Simulation summary

wurtzite SiC; revPBE+D3(BJ); computed smallest direct gap 4.026 eV; vs expt.: SiC (cubic, F-43m): smallest direct gap = 6.0 eV (300 K)
AlB2-type TiB2 in P6/mmm; PET-OMAD-S (machine-learned potential); Hill-averaged shear modulus GH 248.4 GPa; E_Hill 555.1 GPa; elastic stiffness c11 635.3 GPa; elastic stiffness c12 61.75 GPa; elastic stiffness c13 90.30 GPa; elastic stiffness c33 443.8 GPa; vs expt.: shear modulus = 241 GPa (ceramic, ultrasonic velocity), Young's modulus = 560 GPa (hexagonal), C11 = 690 GPa (hexagonal, single crystal, 298 K), C12 = 49 GPa (by resonant ultrasound spectroscopy, on a single crystal), C13 = 99 GPa (hexagonal), C33 = 440 GPa (hexagonal, single crystal, 298 K)
GaZnMg in Imm2; GGA-PBEsol; volume per atom 17.2 Å³ per atom
HgSO4 in I-4; r²SCANh; volume per atom 14.6 Å³ per atom; vs expt.: HgSO4 (Pmn21): volume = 12.59 Å³/atom (diffraction)
Eu2BN2Br in R-3m; r²SCAN+U, with Eu²⁺ and U = 5 eV; band gap calculated using r²SCAN+U with explicit 4f electrons 1.80 eV
BiMg2Na2Sb in P4mm; rev-vdW-DF2; density ρ 4.19 g/cm3; energy above the convex hull of competing phases 2 meV/atom
cubic Li2S; PBE+D3(BJ); lowest zone-center optical phonon frequency (negative if imaginary) 359.9 1/cm
GaHgAgSe3 in C2221; r²SCAN+D4; minimum energy spacing between the highest and second-highest valence bands near the band edge 0.08 eV; minimum eigenvalue of the hole effective-mass tensor 1.04 m₀; mh* along the heaviest direction 2.01 m₀; separation ΔE between the top valence band and the next lower band at the hole band edge 0.23 eV
Zn2SiSe4 in I-4; r²SCAN+rVV10; magnetization M 0.00 Bohr magnetons per atom
Cu2PtNi in I4/mmm; GGA-PBEsol; volume per atom 12.1 Å³ per atom
Ca3La(BO3)3 in Amm2; GGA-PBEsol; formation enthalpy -3.00 eV/atom
B2 CoGa in Pm-3m; GGA-PBEsol; density ρ 9.354 g/cm3; avg. NN distance rNN 2.457 Å; a-axis length 2.837 Å; average distance from the Ga site to its 8 nearest neighbors 2.457 Å; vs expt.: a = 2.882 Å (CsCl type)
CoBaSi2O6 in P-421m; r²SCAN+U; formation enthalpy -2.82 eV/atom
AuNaBr4 in I4/mcm; r²SCAN+rVV10; static dielectric constant ε0 8.3
Ga2Sr in P6/mmm; PET-OMat-S (machine-learned potential); volume per atom 26.4 Å³ per atom
GaBP2 in P3m1; PBEsol on HSE06 bands + spin-orbit coupling; hole mobility perpendicular to the c axis at 300 K 763.9 cm²/(V s); hole drift mobility μp (∥ c, T = 300 K) 393.6 cm²/(V s); mean in-plane hole mobility at 300 K (plane of strain) 763.9 cm²/(V s); p-type carrier mobility at 300 K, perpendicular to the plane of applied strain 393.6 cm²/(V s)